Calculations on Hg5S3Se2 in R3m, No. 160 with PBEsol yield an elastic stiffness c44 of 12.82 GPa, a ν (Hill average) of 0.377, a polycrystalline P-wave velocity of 3.120 km/s, a polycrystalline transverse sound velocity of 1.386 km/s and an elastic-constant Debye temperature TD of 155.8 K.
Calculations on FeGe2 in P4/mmm (double counting: fixed, bands: pbesol, kelvin: 600) with PBEsol+DMFT at 600 K with a fixed double counting, paramagnetic yield a paramagnetic DMFT band gap of 0.0 eV, a m*/m_DFT from DMFT of 1.90, a linear specific-heat coefficient γ (DMFT, per f.u.) of 10.0 mJ/(mol K²), a maximum single-axis long-lived local moment of the paramagnetic phase from DMFT of 0.60 μ_B and a highest DMFT-calculated instantaneous local moment along the quantization axis of 1.81 μ_B. In the lab, FeGe2 (I4/mcm) shows a band gap of 0 eV (metallic, no gap).
Calculations on Cr3MgTe6 in P-31m, No. 162 (transition: Curie) with r2SCAN fit to orders, Monte Carlo yield a Curie point from a fit to magnetic orderings of 478 K.
Calculations on Cr2V4C3S3 in C2/c, No. 15 with r2SCAN yield a V 3d PDOS at EF (states/eV/V atom) of 0.36, a Cr 3d PDOS at EF (states/eV/Cr atom) of 0.11, a C 2p PDOS at EF (states/eV/C atom) of 0.018 and a S 3p PDOS at EF (states/eV/S atom) of 0.023.
Calculations on Ti2MnMgO6 in R3, No. 146 with r2SCAN+U yield a vib. free energy (50 K) of 71 meV atom⁻¹, a vib. free energy (100 K) of 70 meV atom⁻¹, a vib. free energy (200 K) of 64 meV atom⁻¹, a vib. free energy (298 K) of 50 meV atom⁻¹, a vib. free energy (600 K) of -26 meV atom⁻¹ and a vib. free energy (1000 K) of -182 meV atom⁻¹.
Calculations on BeGeAsP in I212121, No. 24 with r2SCAN yield a longitudinal piezoelectric e constant maximised over direction of 0.16 C m⁻², a maximum longitudinal piezoelectric coefficient d33* of 1.1 pC/N, a largest shear piezoelectric modulus d of 1.9 pC/N, an absolute hydrostatic piezoelectric constant dh of 0.0 pC/N, a maximum g33 over all directions of 10.4 mV m/N and a max. coupling kt² of 0.1 %.
With r2SCAN, we obtain for the Ni3Sn4–6H-SiC (0001) interface an interfacial energy γ of 1.59 J/m2.
Calculations on La migration by the vacancy mechanism in GeO2 (rutile, on Ge's site, paired with a vacancy of Ge, charge -5) with HSE06 (remark: this method missed its lab check) yield a diffusion barrier along [0 0 1] of 2.70 eV.
With r2SCAN with HSE06 band edges, we obtain for a P dopant on a Si site in andalusite (Al2SiO5) (in the growth environment that most promotes this defect) a formation energy at the VBM for charge state +1 of -3.25 eV and a formation energy at the VBM for charge state -1 of 7.94 eV.
Calculations on C on O's site in Ta2O5 in Cm (site 4b at 0.43 0.27 0.38) with r2SCAN with HSE06 band edges yield a (-/2-) level relative to the valence band maximum of 3.02 eV and a (-/2-) level's depth below the conduction band minimum of 1.62 eV.
Calculations on AlInO2 in R-3m, No. 166 with Boltzmann equation in r2SCAN+rVV10 (remark: without scattering by electrons; metallic, and in good metals electrons carry most of the heat; the lattice part leaves out scattering by electrons, so may be too high) yield an anisotropy factor κ_lat(max)/κ_lat(min) at T = 300 K from the BTE with the r2SCAN meta-GGA of 1.75, a worst-direction phonon thermal conductivity kph at 300 K (Boltzmann transport, r2SCAN) of 26.55 W/mK and a r²SCAN+rVV10 κl,avg at T = 300 K of 39.82 W/mK.
With r2SCAN with spin–orbit coupling, we obtain for TaRhSn in F-43m a VB split-off energy of 0.078 eV, a magnitude of the valence-band spin splitting of 0.00 meV and a spin-splitting energy ΔE (CB) of 0.00 meV.
Calculations on the (100) Ga2Ti6O surface in Fm-3m, No. 225 (terminated by Ti2Ga2 over Ti4O, from the bulk band edges) with r2SCAN yield a CBM depth below vacuum of 3.71 eV.
With r2SCAN, we obtain for BeCdO2 in I-42d, No. 122 a high-frequency relative permittivity of 4.25, an ionic dielectric constant ε_ion of 7.22, a refractive index of 2.06, a refractive index anisotropy (Δn) of 0.020, a normal-incidence reflectance below the band gap of 0.120 and an electronic polarizability of 5.14 Å³ per formula unit.
Calculations on a Cl-site vacancy in Bi2AgSe3Cl in P21/m, No. 11 (in the growth environment that most promotes this defect) with r2SCAN+rVV10 with HSE06 band edges yield a formation energy at the VBM for charge state +1 of 0.11 eV, a formation energy at the VBM for charge state 0 of 1.21 eV and a formation energy at the VBM for charge state -1 of 2.32 eV.
With MACE-MPA-0 (machine-learned potential), we obtain for InAu3Sb in P-6m2, No. 187 (remark: without LO-TO splitting) a highest-frequency Γ mode without LO–TO splitting of 147 cm-1.
With r2SCAN, with a whole hole, we obtain for SOF2 in Pmn21, No. 31 (element: S, hole: whole) a S K-edge energy at the first inflection point (full core hole) of 2476.6 eV, a full-core-hole first-peak position in S 1s XAS of 2477.2 eV, a cross-section σ at the first sulfur K-edge NEXAFS peak with a full 1s hole of 0.738 Mb and a S K-edge XANES main peak position with a full core hole of 2477.2 eV.
Calculations on the (01-12) surface of Cs3(B12H12)Br in R-3m (ending in half a plane of Cs over 2 H, from the bulk band edges) with HSE06 yield a CBM depth below vacuum of 0.09 eV.
With r2SCAN, we obtain for AlZn2Ir2NiZr3 in Amm2, No. 38 an unscreened Drude plasma frequency ħω_p of 3.65 eV, a smallest eigenvalue of the unscreened plasma frequency tensor of 2.57 eV, a lowest plasmon energy of 16.30 eV, an absorptance averaged over the solar spectrum in the opaque limit of 40 %, a visible light transmittance of a 10 nm film of 18 % and a width of the hyperbolic frequency range of 0.00 eV.
With r2SCAN, we obtain for Sn2Cd2AsSb3 in C2, No. 5 (uniaxial ε_[100] = +3%, ε⊥ = 0) a minimum optical phonon frequency ω_min at the Γ point (imaginary modes negative) of 39.45 cm-1.
Calculations on Ta2TiO6 in P42/mnm, No. 136 with r2SCAN+U yield a pressure derivative of the band gap of -8.3 meV/GPa, a computed volume deformation potential of the band gap aV of 1.66 eV, a computed volume deformation potential of the minimum direct band gap of 1.51 eV, a logarithmic volume derivative of the magnetic moment of 0.74 and a bulk modulus of 199 GPa.
With r2SCAN+rVV10, we obtain for Cr2AuTe4 in Fd-3m, No. 227 an elastic stiffness constant C11 of 87.7 GPa, an elastic stiffness constant C12 of 55.7 GPa and an elastic stiffness constant C44 of 18.0 GPa.
Calculations on interstitial Ba in BaZr4(PO4)6 in R-3 with r2SCAN with HSE06 band edges (remark: further charges may be stable) yield a (2+/+) level relative to the valence band maximum of 5.51 eV and a (2+/+) level's depth below the conduction band minimum of 0.92 eV.
With PBEsol, we obtain for an atomically thin sheet of PbFI an ionisation energy of 6.53 eV.
With the study of a defect (r2SCAN, against HSE06's band edges), we obtain for H at an interstitial site in CdBe4Po4Te in I-4, No. 82 a defect formation energy E_f (EF at midgap, most favorable chemical potentials) of 1.25 eV.
Calculations on glassy W78Ti22 with r2SCAN (remark: a learned potential made the glass; some cells are partly ordered; this method failed its lab check) yield a total thermal conductivity (T = 600 K) of 10.8 W/mK.
With r2SCAN+rVV10 shifted to the HSE06 gap, we obtain for Al2SrTe4 in Cccm, No. 66 a refractive index na at 589 nm of 2.96, an index of refraction for b-polarized light (589 nm) of 2.72 and a refractive index at 589 nm for light polarized along c of 2.72.
With r2SCAN with HSE06 band edges, we obtain for an Al dopant on a Si site in BeSiAsP in Cc, No. 9 (in the growth environment that most promotes this defect) a formation energy at the VBM for charge state 0 of 1.05 eV and a formation energy at the VBM for charge state -1 of 1.10 eV.
With r2SCAN, we obtain for Ga4Pt3Y in P4/mmm, No. 123 a real relative permittivity (n² − k²) at 633 nm of -12 and an imaginary part of the dielectric constant at a wavelength of 633 nm of 10.
Calculations on HgCdZn2S3Se in Pm, No. 6 with r2SCAN yield a minimum optical phonon frequency ω_min at the Γ point (imaginary modes negative) of 26.17 cm-1.
With r2SCAN, we obtain for WScBiO6 in P-31c, No. 163 an O NQCC (absolute value) of 2.24 MHz and an O NQR frequency ν_NQR (highest line) of 0.667 MHz.
Calculations on Bi2Ge3Te6 in R3m with r2SCAN+rVV10 (remark: may be too low, without LO-TO splitting) yield an ω_max of 188 cm-1.